| crystal | symmetry | system | theory | remark | result | experiment |
|---|---|---|---|---|---|---|
| Ra2TiSnO6 | P63mc | - | r²SCAN | - | enthalpy of formation -2.81 eV per atom | - |
| ZrNbO4F | P2221 | - | r²SCAN | - | calculated band gap 3.59 eV | - |
| fcc Ca | - | +2% biaxial strain parallel to (111) | PBE+D4 | - | D(E) averaged from about 0.2 eV below to about 0.2 eV above E_F 1.282 states/eV per atom; mean carrier speed at the Fermi energy 3.879 10⁵ m/s; ħω_p,c 3.709 eV; bulk resistivity × MFP, directional mean 14.44 10⁻¹⁶ Ω m²; product of resistivity and electron mean free path in the ab plane 13.40 10⁻¹⁶ Ω m²; ρλ product along [001] 17.09 10⁻¹⁶ Ω m² | - |
| TiS2 | P-3m1 | neutral S vacancy, 27-atom cell | LDA | - | D(E) averaged from about 0.4 eV below to about 0.4 eV above E_F 0.349 states/eV per atom | - |
| Nb2AsS2 | No. 160 | - | r²SCAN | - | enthalpy of formation -1.03 eV per atom | - |
| La2SeS2 | No. 62 | - | r²SCAN | - | enthalpy of formation -2.44 eV per atom | - |
| Cs2ThI3Cl3 | No. 156 | - | r²SCAN | - | ρ 4.20 g/cc; energy above the lowest-energy combination of other phases 24 meV per atom; cohesive energy 3.71 eV per atom | - |
| CoNiP | P4/nmm | - | r²SCAN | - | ρ 7.51 g/cc; energy above the lowest-energy combination of other phases 35 meV per atom; cohesive energy 4.73 eV per atom; DOS(E_F) 0.25 per eV per atom | - |
| geikielite (MgTiO3) | - | - | GGA-PBEsol | - | polycrystalline shear modulus in the Voigt-Reuss-Hill approximation 89.96 GPa; Young's modulus (Voigt–Reuss–Hill average) 230.5 GPa; stiffness matrix element C11 331.6 GPa; stiffness matrix element C12 144.8 GPa; stiffness matrix element C13 93.59 GPa | - |
| BaFe2O4 | No. 40 | - | r²SCAN+U | - | largest atomic magnetic moment 3.66 Bohr magnetons; saturation magnetization 0.00 T; min(E_non-FM) − E_FM -318 meV per magnetic atom | BaFe2O4 (gamma, stuffed tridymite, orthorhombic Cmc2_1, Cmc21): ordered moment = 3.74 μB (for Fe, 300 K, neutron powder diffraction) |
| Ga2AlNAs2 | No. 119 | - | PET-OMat-S (machine-learned potential) | - | V/N 19.1 A^3/atom | - |
| ordered CoP0.5As0.5 | No. 26 | (001) in-plane biaxial strain of -3.6%, no out-of-plane cell relaxation | GGA-PBE | - | D(E) averaged from about 0.2 eV below to about 0.2 eV above E_F 0.447 states/eV per atom | - |
| Ag2TcI6 | No. 148 | - | r²SCAN+rVV10 | - | largest atomic magnetic moment 2.21 Bohr magnetons; saturation magnetization 0.00 T; min(E_non-FM) − E_FM -24 meV per magnetic atom | - |
| Ag2In3 | P-3m1 | - | MACE-MPA-0 (machine-learned potential) | - | stiffness matrix element C44 8.75 GPa; VRH Poisson's ratio 0.442; polycrystalline P-wave velocity 2.601 km s⁻¹; speed of sound (shear waves, polycrystal) 0.841 km s⁻¹; θ_D from elastic constants 99.11 K | - |
| Ta3NbC2 | P3m1 | - | GGA-PBEsol | - | stiffness matrix element C44 117.9 GPa; VRH Poisson's ratio 0.280; polycrystalline P-wave velocity 5.758 km s⁻¹; speed of sound (shear waves, polycrystal) 3.186 km s⁻¹; θ_D from elastic constants 442.0 K | - |
| Na4PbO4 | P-1 | - | r²SCAN | - | ρ 4.34 g/cc; energy above the lowest-energy combination of other phases 22 meV per atom; cohesive energy 3.49 eV per atom | - |
| Ag2GaBSe4 | No. 7 | - | r²SCAN+rVV10 | without LO-TO splitting | highest phonon wavenumber at q = 0 (without LO–TO splitting) 578 1/cm | - |
| Ga2Al3P4As | No. 8 | Va_{Ga}^× center (site 1 of 2), 30-atom host supercell | GGA-PBEsol | doubtful: the moment doesn't fit the electron count, so bands are partly filled on this k-mesh | total magnetic moment per cell 1.369 Bohr magnetons; max. atomic spin moment m_s 0.177 Bohr magnetons | - |
| RbFeBrCl2 | Ibam | - | r²SCAN | - | energy above the lowest-energy combination of other phases 18 meV per atom | - |
| Hg2As3Br | No. 15 | - | r²SCAN | - | conduction-band effective mass 0.35 m₀ | - |
| Sr2AsF | No. 129 | - | r²SCAN | - | enthalpy of formation -2.37 eV per atom | - |
| ZrSSe | No. 156 | nanosheet, 2-layer | PET-OMAD-S+D3(BJ) (machine-learned potential) | - | cleaving energy 0.74 J m⁻² | - |
| Cs3CuRhO5 | No. 12 | - | r²SCAN | - | calculated band gap 1.24 eV | - |
| MnVO3 | Cc | - | r²SCAN | - | ρ 5.07 g/cc; energy above the lowest-energy combination of other phases 43 meV per atom; cohesive energy 5.64 eV per atom | - |